Calculated properties

Hf₄Co₅Zn (space group P4/mmm); DFT-r2SCAN; V/N: 15.1 Å3/atom
Ni₂AuSn₂ (space group P3m1), at 12 GPa; DFT (LDA); V/N: 15.2 Å3/atom
Cr3Ge (space group Pm-3n), -4.5% biaxial strain in the (111) plane; PET-OMAD-S (machine-learned potential); V/N: 11.0 Å3/atom
WMo₃ (space group Pm3̄n); DFT-r2SCAN; V/N: 15.9 Å3/atom
TlNiAtO₆ (space group P312); r2SCAN+U; V/N: 12.8 Å3/atom
Ba₂In₂O₅ (space group C2/m); SevenNet-l3i5+D3(BJ) (machine-learned potential); V/N: 17.5 Å3/atom; vs experimental value: Ba2In2O5 (Ima2): volume = 16.97 Å³/atom (diffraction)
MgCdSe₂ (space group I4̄2d); DFT-HSE06; V/N: 27.6 Å3/atom
Ga₅Te₆ (space group C2/m); DFT-PBEsol; V/N: 25.4 Å3/atom
Hf2Fe3Ru (space group P63/mmc); DFT-r2SCAN; V/N: 14.9 Å3/atom
Cs₈Fe₈SnSi₁₅O₄₈ (space group P1); r2SCAN+U; V/N: 16.8 Å3/atom
Ti2As (space group Pnma); DFT-r2SCAN; V/N: 15.9 Å3/atom
ZnSnSeO₆ (space group P312); PBEsol+D3; V/N: 11.1 Å3/atom
defect chalcopyrite ZnIn₂Te₄; HSEsol; V/N: 32.8 Å3/atom
NaScIn₂Br₆ (space group R3); r2SCAN+rVV10; V/N: 31.0 Å3/atom
Ti6AgAu (space group Pm-3), 1 + 1 superlattice; DFT-PBEsol; V/N: 16.1 Å3/atom
CsBaPuO4 (space group I4mm); DFT-r2SCAN; V/N: 19.5 Å3/atom
RuAu₃Al₄ (space group P4/mmm); DFT (LDA); V/N: 14.7 Å3/atom
ZnGa₂SnAs₄ (space group I4̄2m); HSE06+D3; V/N: 23.2 Å3/atom
In₂Sb₂B₃N₇ (space group Imm2); DFT-r2SCAN; V/N: 11.4 Å3/atom
Ba₈PtGa₂ (space group C2/m); r2SCAN+rVV10; V/N: 48.4 Å3/atom
KLaS2 (space group R-3m), -3% uniaxial strain along [1-100]; PET-OMat-S (machine-learned potential); V/N: 29.0 Å3/atom; vs experimental value: unstrained KLaS2 (R-3m): volume = 28.79 Å³/atom (300 K, diffraction)
ZrAuIn₂ (space group P4/mmm); DFT-r2SCAN; V/N: 20.6 Å3/atom
K₂AgSb (space group Cmcm), uniaxial strain ε = -2.25% along [100]; DFT-HSE06; V/N: 34.4 Å3/atom; vs experimental value: unstrained K2AgSb (C2221): volume = 33.97 Å³/atom (diffraction)
C₁₀H₆Cl₂N₂S₂ (space group P1̄), at 2 GPa; r2SCAN+D3(BJ); V/N: 11.1 Å3/atom; vs experimental value: C10H6Cl2N2S2 (P-1) at ambient pressure: volume = 12.72 Å³/atom (153 K, diffraction)
HfAs₂ (space group Pnma); DFT-r2SCAN; V/N: 18.7 Å3/atom
NbMnPd₂ (space group P4/mmm); DFT-r2SCAN; V/N: 15.2 Å3/atom
CaPbTi2O6 (space group Pmm2); MACE-MPA-0 (machine-learned potential); V/N: 13.8 Å3/atom
MgCdZn₄S₆ (space group Pmm2); PET-OMat-S+D3(BJ) (machine-learned potential); V/N: 20.8 Å3/atom
LuBeF₅ (space group Pnma); PBE0; V/N: 12.7 Å3/atom
YAgAu₂Zn₂ (space group P3̄m1); DFT-r2SCAN; V/N: 18.6 Å3/atom
Ba2NdNbO6 (space group C2/m); DFT-r2SCAN; V/N: 15.9 Å3/atom; vs experimental value: volume = 15.69 Å³/atom (diffraction)
TiV2Sn (space group Ama2); DFT-r2SCAN; V/N: 16.6 Å3/atom